57R-SiC (R3m, #160) was studied in HSE06 hybrid DFT, where its electronic permittivity equals 6.45, its refractive index equals 2.54, its birefringence equals 0.036, its reflectance below the gap equals 0.189 and its electronic polarisability equals 3.18 Å³ per formula unit. Measurements on SiC (6-layer polytype, P63mc) find a size of the birefringence of 0.043 (at 589 nm, Thibault's sodium-light value). Measurements on SiC (phase not stated) find an electronic permittivity of 6.7 (table mostly at 300 K) and a refractive index of 2.68.
AgInTeS (I212121, #24) was studied in HSE06 hybrid DFT, where its calculated least direct gap equals 1.20 eV, its calculated band gap with spin-orbit coupling equals 1.06 eV and its calculated least direct gap with spin-orbit coupling equals 1.06 eV.
Within r2SCAN meta-GGA, Cu6GeMoS8 (F-43m, #216) is found to have a mean Bader charge (Cu) of 0.59 e, a mean Bader charge (Ge) of 1.37 e, a mean Bader charge (Mo) of 1.51 e and a mean Bader charge (S) of -0.80 e.
Within r2SCAN meta-GGA, Nd2RhSi3 (P6/mmm, #191) is found to have a bulk modulus of 105 GPa.
zircon-type ScAsO4 (I41/amd, #141) was studied in r2SCAN+rVV10, where its magnetic moment equals 0.00 μB per atom.
Within HSE06 hybrid DFT, HfTiNbCu (P4mm, #99) is found to have a volume of 17.3 Å³ per atom.
Cu6B12O25 (P1) was studied in r2SCAN+U (remark: the magnetic order is undecided), where its magnetic moment equals 0.09 μB per atom.
LaScNi2Al2 (P-3m1) was studied in SOGGA, where its density of states within about 0.2 eV of the Fermi level equals 0.783 states/eV per atom.
PbFeCl5 (C2/c, #15) was studied in r2SCAN+U+rVV10, where its nearest neighbours (Fe–Cl) equals 2.21 Å and its nearest neighbours (Pb–Cl) equals 2.76 Å.
Within DFT (PBEsol), TiRh3 (P63/mmc, #194) is found to have a phonon-limited resistivity at 300 K of 19.3 μΩ cm.
C2H12F6N2O6P2U2 (P-1, #2) was studied in r2SCAN+rVV10, where its magnetic moment equals 0.06 μB per atom.
Within r2SCAN meta-GGA, Ca2Pt3Zn (R-3m, #166) is found to have a states at Fermi level with spin-orbit coupling of 0.29 per eV per atom and a cohesive energy with spin-orbit coupling of 4.47 eV/atom.
Within r2SCAN+rVV10, Tl3U3VSe8 (R-3m) is found to have a sizes of spin moments (with spin-orbit coupling, U) of 2.14 μB, a sizes of spin moments (with spin-orbit coupling, V) of 2.42 μB and a net spin moment (with spin-orbit coupling) of 9.66 μB per formula unit.
Within r2SCAN+rVV10, CuAl(11-2) deposited on CaO(100) (remark: this method failed a lab check: work of separation) is found to have a work of separation of 1.11 J/m².
Within r2SCAN+rVV10, C13H11ClN2O2 (P-1, #2) is found to have an energy above hull of 221 meV/atom, a cohesive energy of 5.11 eV/atom and a density of 1.57 g/cm³.
Within r2SCAN+U, a (110) slab of inverse spinel NiAl2O4 (Imma, #74) is found to have a surface ionization energy of 5.90 eV.
Co4AgTi5 (P4/mmm, #123) was studied in PET-OMat-S (machine-learned potential), where its elastic constant C44 equals 52.46 GPa, its Poisson's ratio (Hill average) equals 0.370, its longitudinal speed of sound in a polycrystal equals 5.269 km/s, its transverse speed of sound in a polycrystal equals 2.394 km/s and its elastic Debye temperature equals 333.0 K.
TiSnSe2 (P63/mmc, #194) was studied in r2SCAN meta-GGA, where its states at Fermi level with spin-orbit coupling equals 0.40 per eV per atom.
Within r2SCAN+rVV10 shifted to the HSE06 gap, Cs2Ce2NpS6 (C2/m, #12) is found to have a calculated onset above band gap of 0.03 eV, an onset of direct absorption at 10 per μm of 2.40 eV, a direct absorption at 589 nm of 0.00 per μm and an efficiency of an ideal solar cell 0.5 μm thick by direct absorption of 9.8 %.
Within r2SCAN meta-GGA, Rh2Pt2Zn (C2/m, #12) is found to have an electrons per atom (filled shells, Rh 4d) of 8.3, a band centre from the Fermi level (filled shells, Rh 4d) of -2.69 eV, an electrons per atom (filled shells, Pt 5d) of 9.0, a band centre from the Fermi level (filled shells, Pt 5d) of -3.67 eV, an electrons per atom (filled shells, Zn 3d) of 10 and a band centre from the Fermi level (filled shells, Zn 3d) of -7.24 eV.
Zr8FeGa2 (C2/m, #12) was studied in r2SCAN meta-GGA, where its mean spins within spheres (Fe) equals 0.50 μB.
Ca4ZnCu5Ga2 (Amm2, #38) was studied in PET-OMAD-S (machine-learned potential), where its lowest optical phonon at the zone centre (negative if imaginary) equals 80.37 cm⁻¹.
Within r2SCAN meta-GGA, a single sulfur impurity atom in 413 MAX phase AlTi4N3 (remark: it replaces N) is found to have a heat of solution at saturation of 2.52 eV and a change of volume of 10.9 Å³ per solute atom.
Within r2SCAN+rVV10, Si2N2O(100) deposited on ScAl3N4(010) [wurtzite (11-20)] is found to have a shortest distance across of 1.72 Å.
Within r2SCAN meta-GGA, Pd2Si in contact with AlP(001) is found to have an interface energy of 0.973 J/m².
The (116) surface of RhB (I41md) (another cut) was studied in r2SCAN meta-GGA, where its surface energy equals 1.95 J/m².
Within PET-MAD-S 1.6 (machine-learned potential), BAl3P2As2 (Cmm2, #35) is found to have a lowest optical phonon at the zone centre (negative if imaginary) of 125.6 cm⁻¹.
CaGaAlS4 (Cmcm, #63) was studied in r2SCAN+rVV10, where its formation energy equals -1.49 eV per atom.
Mg2PdAu5 (Pbam, #55) was studied in r2SCAN meta-GGA, where its resistivity times mean free path along worst axis equals 14.5 ×10⁻¹⁶ Ω m².
Within r2SCAN meta-GGA, Ba2ZrTiN4 (P4mm, #99) is found to have an electron Frohlich coupling of 1.25, an electron polaron binding of 66 meV, an electron polaron mass of 0.53 m_e, a hole Frohlich coupling of 1.77, a hole polaron binding of 95 meV and a hole polaron mass of 1.3 m_e.
A Si-for-C substitution (next to 3 Cr and 3 Hf) in Hf3CrAl2C2 (P3m1, #156) (1 of 8 replaced) was studied in DFT (PBEsol), where its substitution energy equals 0.66 eV.
Nd2GeI2 (P-3m1) was studied in Boltzmann equation in r2SCAN+rVV10, where its share of the lattice thermal conductivity that is tunnelling between modes at 300 K by the Boltzmann equation in r2SCAN equals 0.88 %, its ratio of the best direction's lattice thermal conductivity to the worst's at 300 K by the Boltzmann equation in r2SCAN equals 7.61, its lattice thermal conductivity in its worst direction at 300 K by the Boltzmann equation in r2SCAN equals 0.88 W/(m K), its mean width of the phonons, as a share of their frequency, at 300 K by the Boltzmann equation in r2SCAN equals 0.79 % and its mean lattice thermal conductivity in r2SCAN with dispersion forces at 300 K equals 4.78 W/(m K).